Formula; Space group; Case; expt.; Theory; Remark; Result
monoclinic InSbS; Cm; -; -; r2SCAN with spin–orbit coupling; The undoped crystal's own electrons and holes change the coefficient by 10 μV/K or more up to 10¹⁸ per cm³ at 900 K, and the second set's often at heavier doping and lower temperature too. Those values hang on the gap, and on giving electrons and holes the same relaxation time. r2SCAN usually makes a gap too narrow. HSE06 gives these bands a gap of 1.22 eV; "undoped Seebeck coefficient (600 K) -282 μV/K; undoped Seebeck coefficient (900 K) -201 μV/K"
monoclinic Ge₄Te₃S; P2/c; -; -; r2SCAN+rVV10; -; "energy above hull 79 meV/atom; cohesive energy 3.40 eV/atom; density 5.70 g/cm³; formation energy with spin-orbit coupling -0.041 eV/atom"
LaCoAl2; Cmcm; -; -; r2SCAN; -; "quadrupole coupling size (Co) 103 MHz; highest NQR line (Co) 22.0 MHz; field gradient Vzz (Al) 2.33 ×10²¹ V/m²; field gradient's asymmetry (Al) 0.28; quadrupole coupling size (Al) 8.25 MHz; highest NQR line (Al) 2.44 MHz"
triclinic C₁₀H₄O₄Pb (101); P1̄; PbO-terminated, with PbH₈C₁₉O₅ beneath; -; r2SCAN+rVV10; -; "outer atoms move out from slab middle (Pb) -0.08 Å; outer atoms move out from slab middle (O) -0.03 Å"
tetragonal CsSnBr₃; -; -; -; r2SCAN; -; "onset of strong absorption (10 per μm) 2.174 eV; reflectance at 589 nm 20.18 %; refractive index at 589 nm 2.546; extinction coefficient at 589 nm 0.429; refractive index at 193 nm 1.515; extinction coefficient at 193 nm 0.563"
monoclinic TiVN₂; P2/c; double counting: following, kelvin: 600; -; PBEsol+DMFT at 600 K; -; magnetic ions' share of the states at the poorer edge of the gap by DMFT, taken as 0 if there is no gap or a wide band sets it 0.00 %
TlAgBeF4; P21/m; -; -; r2SCAN; -; "quadrupole coupling size (Be) 0.043 MHz; highest NQR line (Be) 0.022 MHz"
orthorhombic Ca₂LaPt₃; Cmmm; -; -; r2SCAN; -; "states at Fermi level with spin-orbit coupling 0.34 per eV per atom; cohesive energy with spin-orbit coupling 4.89 eV/atom"
minium (Pb₃O₄); -; -; highest zone-centre phonon 548 cm⁻¹ (minium, powder, 295 K, micro-Raman); r2SCAN; without LO-TO splitting; highest zone-center phonon frequency 561 cm-1
tetragonal HfTiIr₂Ag₂Ga₂; P4̄m2; -; -; r2SCAN; -; "density 12.62 g/cm³; mean distance to the nearest neighbour 2.716 Å; lattice constant a 4.423 Å; lattice constant c 6.499 Å; mean distance from the Ag site to its 13 nearest neighbours 2.889 Å"
monoclinic Ag₂AuAlF₆; C2/m; -; -; r2SCAN; -; "rms displacement at 298 K (Ag, a) 0.113 Å; rms displacement at 298 K (Ag, b) 0.144 Å; rms displacement at 298 K (Ag, c) 0.129 Å; rms displacement at 298 K (Au, a) 0.095 Å; rms displacement at 298 K (Au, b) 0.139 Å; rms displacement at 298 K (Au, c) 0.103 Å"
Cs2NaScP2; Ibam; -; -; r2SCAN+rVV10; -; "energy above hull 0.0 meV/atom; cohesive energy 3.25 eV/atom; density 3.56 g/cm³"